Tables give the ionization energy of oxygen as 13.62 eV. Xenon has an ionization energy of 12.13 eV. Mercury has an ionization energy of 10.44 eV. In the gas phase, francium has an ionization energy of 4.07 eV as a free atom. For aluminum, the ionization energy is 5.99 eV. The ionization energy of the zinc atom is 9.39 eV.